Calculated properties

Task: estimate the HSE06 hybrid DFT result for orthorhombic SrCaSi (space group Pnma, No. 62).
Answer: calculated bandgap energy 0.87 eV

Q: What does r2SCAN+rVV10 give for hexagonal Na₂O₂ (space group P6₃/mmc, No. 194)?
A: The ΔHf is -1.22 eV per atom.
As measured, Na2O2 (hexagonal, P-62m) has a formation enthalpy of -513.2 kJ/mol (298 K).

Task: estimate the r2SCAN+rVV10 result for tetragonal Cs₂MnSnCl₆ (space group P4/mbm, No. 127).
Answer: calculated density 3.67 g/cm^3, E_hull (compound itself excluded from the hull) 28 meV per atom and cohesive energy 3.48 eV per atom

Task: estimate the r2SCAN+rVV10 result for monoclinic As₂O₃ (space group C2, No. 5).
Answer: ΔHf -1.27 eV per atom
In experiments on As2O3 (phase not stated), the formation enthalpy is -156.4 kcal/mol (298 K).

Q: What does DFT-LDA give for cubic LiMgPtSn (space group F-43m, No. 216)?
A: The calculated bandgap energy is 0.00 eV.

Q: What does RPBE give for tetragonal TaWGe₄ (space group P4/mmm, No. 123)?
A: The volume per atom is 16.2 Å³/atom.

Q: What does DFT (PBEsol) give for alpha-LiAlO₂?
A: The lowest optical phonon frequency at Γ (imaginary shown as negative) is 250.7 cm⁻¹, the isotropic average of the lattice thermal conductivity tensor at 300 K is 23.23 W/(m·K), the κph(300 K) perpendicular to the c axis is 29.82 W/(m·K), the κL,c(300 K) is 10.07 W/(m·K) and the Tr(κL)/3 at 300 K with zero isotopic mass variance is 24.11 W/(m·K).
Experimentally, LiAlO2 (P41212) has a thermal conductivity of 13.5 W/(m K) (300 K, experimental value quoted from Ortiz et al.).

Task: estimate the PW91 result for cubic WNb (space group Pm-3m, No. 221).
Answer: volume per atom 17.1 Å³/atom

Q: What does r2SCAN meta-GGA give for rhombohedral ZrTaSi₂ (space group R-3m, No. 166)?
A: The volume per atom is 18.2 Å³/atom.

Q: What does r2SCAN+rVV10 give for triclinic Ga₄P₄Se₃S₁₃ (space group P1, No. 1)?
A: The ΔHf is -0.48 eV per atom.

Task: estimate the r2SCAN+rVV10 result for tetragonal AgGaBr₄ (space group I4₁/a, No. 88).
Answer: lowest optic-mode frequency ω_opt,min 24 cm⁻¹, maximum zone-center phonon frequency with LO-TO splitting 290 cm⁻¹ and Ag vibrational wavenumber (in phase with its own images) 84 cm⁻¹

Q: What does self-consistent phonons (a learned potential corrected by r2SCAN, on DFT's structure as the potential relaxed it when warm) give for trigonal LaBeGeH (space group P3m1, No. 156) (temperature: 300)?
A: The lowest static mode wavenumber in the superlattice at 300 K from SCPH using an r2SCAN-corrected machine-learned force field is 59 cm⁻¹, the static frequency of the softest cell-doubling mode at 300 K (SCPH, r2SCAN-corrected potential) is 103 cm⁻¹, the lowest static optical phonon frequency at Γ (SCPH, r²SCAN-corrected potential, 300 K) is 153 cm⁻¹, the static ω of the lowest optical phonon at Γ (if polar, T = 300 K, SCPH, r²SCAN-corrected ML potential) is 153 cm⁻¹, the SCPH anharmonicity parameter σ at T = 300 K with an interatomic potential corrected to the r2SCAN level is 0.33 and the mean atomic volume at 300 K by SCPH with an r²SCAN-corrected machine-learned force field is 16.17 Å³/atom.

Task: estimate the PET-OMat-S (machine-learned potential) result for cubic BN (space group F-43m, No. 216) (+1.2% uniaxial deformation along [001]).
Answer: volume per atom 6.0 Å³/atom
Experimentally, unstrained BN (F-43m) has a volume of 5.91 Å³/atom (diffraction).

Q: What does r2SCAN with spin-orbit coupling give for rhombohedral BaSnI (space group R-3m, No. 166)?
A: The signed inversion gap at the r2SCAN level (positive if normal, negative if inverted) is -0.19 eV.

Task: estimate the r2SCAN meta-GGA result for tetragonal RbFeCuAs₂ (space group I-4m2, No. 119).
Answer: calculated density 5.19 g/cm^3, cohesive energy 3.35 eV per atom and DOS at the Fermi level 0.48 per eV per atom

Task: estimate the r2SCAN+rVV10 result for orthorhombic BaMgF₄ (space group Cmc2₁, No. 36).
Answer: wavenumber of the lowest optical phonon at the Γ point 61 cm⁻¹ and maximum zone-center phonon frequency with LO-TO splitting 585 cm⁻¹

Task: estimate the r2SCAN meta-GGA result for orthorhombic LiCdInO₃ (space group Imm2, No. 44).
Answer: volume per atom 11.8 Å³/atom

Q: What does r2SCAN meta-GGA give for cubic Th₃InN (space group Pm-3m, No. 221)?
A: The volume per atom is 25.1 Å³/atom.

Q: What does DFT (PBE) give for rhombohedral SnCN₂ (space group R-3m, No. 166)?
A: The calculated direct band gap is 1.591 eV.

Task: estimate the AM05 result for InTe (space group Fm-3m).
Answer: DOS within ~0.2 eV of EF 0.466 states/eV per atom and avg. Fermi velocity vF 9.898 10⁵ m/s

Q: What does r2SCAN+D4 give for rhombohedral La₃YTe₆ (space group R-3c, No. 167)?
A: The ΔHf is -1.78 eV per atom.

Q: What does r2SCAN+D4 give for triclinic C₁₀H₁₀O₂S₂ (space group P-1, No. 2)?
A: The magnetic moment is 0.00 μB/atom.

Task: estimate the r2SCAN meta-GGA result for cubic Ca₂ZnH₆ (space group Fm-3m, No. 225).
Answer: ΔHf -0.38 eV per atom

Q: What does r2SCAN meta-GGA give for tetragonal YV₂Al₄ (space group I4/mmm, No. 139)?
A: The ΔHf is -0.39 eV per atom.